Q: What unit cell volume has been measured for Na3VS3O (Pnma, Z = 4, diffraction)?
A: 673.5 Å³, or 21.05 Å³ per atom.

Q: What unit cell volume has been measured for AlTi3C (ordered fcc, Pm-3m, Z = 1)?
A: 71.47 Å³, or 14.29 Å³ per atom.

Task: give the experimental result for MgTe (wurtzite, P63mc, 4 atoms per cell, 298 K).
Answer: unit cell volume 131.9 Å³, or 32.98 Å³ per atom

Task: give the experimental result for C7H12Cl6N6O6 (C2, Z = 2, 295 K, diffraction).
Answer: unit cell volume 910.4 Å³, or 12.30 Å³ per atom